According to MGGAC, PbCoFeCr (space group F-43m) (lattice fixed to that of CrFeCoGe) has a density of states within about 0.2 eV of the Fermi level of 0.465 states/eV per atom, a mean Fermi velocity of 2.808 10⁵ m/s, a spin polarisation near the Fermi level of 68.72 % and a largest spin moment on one atom of 2.268 μB.
At the DFT (r2SCAN) level, Rh4YSi2 (space group Pnma) shows a resistivity times mean free path along worst axis of 49.2 ×10⁻¹⁶ Ω m².
According to r2SCAN+rVV10, perovskite rubidium manganese trifluoride (space group Pm-3m) has a volume of 14.9 Å³ per atom.
At the r2SCAN+rVV10 level, C10H18BF3NO3PS (space group P-1) shows a quadrupole coupling size (S) of 5.46 MHz and a highest NQR line (S) of 2.77 MHz.
At the r2SCAN+rVV10 level, ZnCaPBr (space group R-3m) shows an energy above hull of 13 meV/atom, a cohesive energy of 3.61 eV/atom and a density of 3.84 g/cm³.
In experiments on BiSiTe3 (R-3), the band gap is 0.25 eV (infrared absorption edge). At the hybrid DFT (HSE06) level, BiSiTe3 (space group R-3) shows a calculated least direct gap of 1.24 eV, a calculated band gap with spin-orbit coupling of 0.40 eV and a calculated least direct gap with spin-orbit coupling of 0.40 eV.
At the DFT (r2SCAN) level, W6TaTi (space group P4/mmm) shows an elastic constant (C11) of 410 GPa, an elastic constant (C12) of 220 GPa, an elastic constant (C13) of 197 GPa, an elastic constant (C33) of 431 GPa, an elastic constant (C44) of 90.3 GPa and an elastic constant (C66) of 124 GPa.
According to DFT-PBEsol, SrCuS2 (space group P4/mmm) has an energy of formation of -1.09 eV per atom.